First-principles data

According to GW (G0W0@r2SCAN), Ba2SnGeO6 (space group P21) has a calculated VBM–CBM gap of 4.92 eV.
According to DFT-r2SCAN, La4Zn5P (space group Cmcm) has a calculated VBM–CBM gap of 0.00 eV.
According to rSCAN, wurtzite CdS ((10-10) plane strained biaxially by +2%, remaining dimensions unchanged) has a calculated VBM–CBM gap of 1.35 eV. Measurements on unstrained CdS (P63mc) find a band gap of 2.4 eV (295 K).
At the DFT-HSE06 level, Cu7Tl (space group Fm-3m) shows a calculated VBM–CBM gap of 0.00 eV.
At the DFT-HSE06 level, Ba2IrO4 (space group I4/mmm) shows a calculated VBM–CBM gap of 0.00 eV. In the lab, Ba2IrO4 (I4/mmm) shows a band gap of 0.11 eV (film, 295 K, optical absorption edge).
At the DFT-HSE06 level, Tl3WI2Cl6 (space group P-1) shows a calculated VBM–CBM gap of 0.44 eV.
At the DSH level, SnSiS3 (space group R3c) shows a calculated VBM–CBM gap of 1.56 eV.
According to DFT-HSE06, Na3Mg2NpO6 (space group C2/m) has a calculated VBM–CBM gap of 3.10 eV.
At the LAK level, AlGeSb (space group P-3m1) (on the lattice of GaGeSb) shows a calculated VBM–CBM gap of 0.00 eV.
At the DFT-HSE06 level, Cs2Cr2Te3 (space group P-1) shows a calculated VBM–CBM gap of 1.55 eV.
According to DFT-HSE06, Sr2CdNBi (space group P4/mmm) has a calculated VBM–CBM gap of 0.00 eV.
According to DFT-HSE06, TiNbRu3Ga (space group Amm2) ([001] axis strained uniaxially by -3%) has a calculated VBM–CBM gap of 0.00 eV.